DFT results

Sr4Ti3O10 [I4/mmm], +1.6% biaxial strain in the (110) plane, other dimensions held by PBEsol → lowest ω_opt(Γ) (< 0 if imaginary) -97.21 cm^-1, average high-frequency dielectric constant 5.670, polarization-averaged long-wavelength refractive index 2.381; vs experiment: unstrained Sr4Ti3O10 (I4/mmm): electronic permittivity = 4.7 (powder, infrared reflectivity fit)
CrCeOS₂ [C2/m, no. 12] by r2SCAN → electronic density of states at the Fermi level N(EF) 0.45 per eV per atom